{"compound": "RuRh7Pt4", "space_group": "P-3m1", "method": "r2SCAN", "Ru 4d contribution to N(EF) in states per eV per Ru atom": 1.03, "Rh 4d contribution to N(EF) in states per eV per Rh atom": 1.46, "Pt 5d contribution to N(EF) in states per eV per Pt atom": 1.14}
{"compound": "Ni5PdZn6", "space_group": "Cmmm", "method": "r2SCAN", "interband contribution to ε2 at 3 eV": 8.3, "interband contribution to ε2 at 5 eV": 7.2}
{"compound": "rhombohedral CaCO3 (0001)/hexagonal BaAl2O4 (0001) heterojunction", "method": "r²SCAN+rVV10 with HSE06 band edges", "valence-band offset (CaCO3 minus BaAl2O4) [eV]": -0.12, "conduction-band offset (CaCO3 minus BaAl2O4) [eV]": 1.38}
{"compound": "P42/mnm MoO2(100) on I-42m Cu2CdSnS4(103)", "method": "r²SCAN+rVV10", "shortest film–substrate distance [Å]": 2.04, "potential step due to the interface dipole [eV]": 0.869}
{"compound": "NaLiYb2F8", "space_group": "Cmcm", "expt.": "volume 12.33 Å³/atom (diffraction)", "method": "r2SCAN", "volume per atom [Å³/atom]": 12}
{"compound": "Ba5Sb3F", "space_group": "I4/mcm", "system": "holes in the valence band", "method": "HSE06 with spin–orbit coupling", "peak relaxation-time-normalized power factor at 300 K [×10¹⁰ W/(m K² s)]": 3.2, "peak relaxation-time-normalized power factor at 600 K [×10¹⁰ W/(m K² s)]": 9.1, "peak relaxation-time-normalized power factor at 900 K [×10¹⁰ W/(m K² s)]": 14}
{"compound": "(11-20) Zr2Se surface", "space_group": "P63/mmc", "system": "d_slab = 6.9 Å", "method": "LDA", "work function Φ [eV]": 3.4}
{"compound": "RuPtGaAl", "space_group": "Pmmm", "method": "r2SCAN", "D(EF) [per eV per atom]": 0.18}
{"compound": "BaCdP", "space_group": "C2/m", "method": "r²SCAN+rVV10", "volume per atom [Å³/atom]": 29}
{"compound": "Zr4Ru2In5", "space_group": "P2/m", "method": "r2SCAN", "Zr 4d contribution to N(EF) in states per eV per Zr atom": 0.75, "Ru 4d contribution to N(EF) in states per eV per Ru atom": 0.45, "In 5s contribution to N(EF) in states per eV per In atom": 0.033, "In 5p contribution to N(EF) in states per eV per In atom": 0.36}
{"compound": "PrTmS3", "space_group": "P21/m", "method": "r2SCAN", "ratio of bulk to shear moduli (K/G)": 2.02, "longitudinal acoustic velocity [km/s]": 4.84, "transverse sound velocity [km/s]": 2.64, "mean sound speed [km/s]": 2.95, "T_Debye [K]": 309, "amorphous limit of the lattice thermal conductivity [W m-1 K-1]": 0.70}
{"compound": "chalcopyrite copper aluminium disulphide", "system": "Gd_Cu defect", "method": "HSE06", "remark": "4f levels left out", "transition level ε(1−/2−) measured from the VBM [eV]": 3.04, "transition level ε(1−/2−) measured down from the CBM [eV]": 0.11}
{"compound": "CaLaGa3OS6", "space_group": "P21", "method": "r2SCAN", "peak electromechanical coupling k² of the shear thickness mode [%]": 0.7, "largest effective e31 of a substrate-clamped film [C m⁻²]": 0.23, "maximum energy harvesting figure of merit [GPa]": 0.56}
{"compound": "C13H13ClO5", "space_group": "C2", "method": "r²SCAN+rVV10", "average Bader volume of C [Å3]": 8.4, "average Bader volume of H [Å3]": 5.8, "average Bader volume of O [Å3]": 15.8, "average Bader volume of Cl [Å3]": 30.0}
{"compound": "SnGe4C7", "space_group": "P3m1", "method": "LDA", "density of states within about 0.4 eV of the Fermi energy [states/eV per atom]": 0.170}
{"compound": "Pt2ZnGa2", "space_group": "P-3m1", "method": "PBEsol", "E_form [eV/atom]": -0.6}